DFT results

## In3AsSe3 (Pmn21, no. 31)
r2SCAN+rVV10 and r2SCAN results
mean electronic permittivity: 7.93

## ZrGa2Si (Cmcm), (010) surface
r2SCAN meta-GGA results
surface energy: 0.89 J/m2

## L10 iron palladium (P4/mmm, no. 123)
r2SCAN meta-GGA results
compliances at 0 K (S11 + S12): 4.42 1/TPa
compliances at 0 K (S13): -2.37 1/TPa
compliances at 0 K (S33): 6.42 1/TPa

## PBr3 (phosphorus(III) bromide) (Pnma, no. 62)
r2SCAN+rVV10 results
mean Bader basin volume (P): 19.0 Å³
mean Bader basin volume (Br): 35.6 Å³

## SiGe11 (C222, no. 21)
SevenNet-0 (machine-learned potential) results
formation energy: -0.01 eV/atom

## In3Hg2CdSb3O3 (Cm, no. 8)
DFT (PBEsol) results
volume: 30.0 Å³/atom

## RbEuS2O8 (C2/c, no. 15)
r2SCAN meta-GGA results
rms displacement at 298 K (S, a): 0.108 Å
rms displacement at 298 K (S, b): 0.093 Å
rms displacement at 298 K (S, c): 0.098 Å
rms displacement at 298 K (O, a): 0.126 Å
rms displacement at 298 K (O, b): 0.116 Å
rms displacement at 298 K (O, c): 0.122 Å

## Ga4SrBaO8 (Imm2, no. 44), hole transport
r2SCAN with spin–orbit coupling results
remark: The holes are so heavy that they may hop rather than move in bands, which the calculation assumes
Seebeck coefficient at 300 K (doping 1e+18 per cm³): 739 μV/K
Seebeck coefficient at 300 K (doping 1e+19 per cm³): 542 μV/K
Seebeck coefficient at 300 K (doping 1e+20 per cm³): 347 μV/K
Seebeck coefficient at 300 K (doping 1e+21 per cm³): 175 μV/K

## Zn2Ge3O8 (P4332, no. 212)
r2SCAN0 results
volume: 10.4 Å³/atom
observed: volume = 10.65 Å³/atom (diffraction)

## brannerite-type CdV2O6 (C2/m)
r2SCAN meta-GGA results
mean longitudinal polar phonon: 69 meV

## NaCl-type PaN(100)/orthorhombic perovskite NaMgF3(101) interface
r2SCAN+rVV10 with HSE06 band edges results
remark: this method failed a lab check: a barrier's change between two metals on one substrate
electron barrier: 1.52 eV
hole barrier: 8.09 eV

## Hf2N2Se (Immm, no. 71)
optB86b-vdW results
longitudinal speed of sound in a polycrystal: 4.949 km/s
transverse speed of sound in a polycrystal: 2.651 km/s
elastic Debye temperature: 340.3 K

## LaGeN2F (Cmcm, no. 63), -2.4% uniaxial deformation along [100]
DFT (PBEsol) results
energy relative to the unstrained cell: 3.265 meV/atom
uniaxial stress, positive in tension: -2.874 GPa

## (010)-oriented RhMg2Ca surface (Pnma, no. 62), film thickness 7.8 Å
DFT (PBEsol) results
work function: 3.25 eV

## MgBa2Se3 (Pnma, no. 62), temperature: 600 K
r2SCAN+rVV10 results
frequency below which heat is carried in 100 nm grains (50%): 44 cm-1
frequency below which heat is carried in 100 nm grains (90%): 102 cm-1

## Zr2FeNiSb2 (I-42d), at 600 K
r2SCAN meta-GGA results
lattice thermal conductivity: 8.4 W/(m K)
isotopically pure lattice thermal conductivity: 8.5 W/(m K)
lattice thermal conductivity in 100 nm grains: 6.5 W/(m K)
lattice thermal diffusivity: 3.9 mm²/s
isochoric heat capacity: 2.16 MJ/(m³ K)
heat capacity weighted anharmonic linewidth percent of frequency: 1.1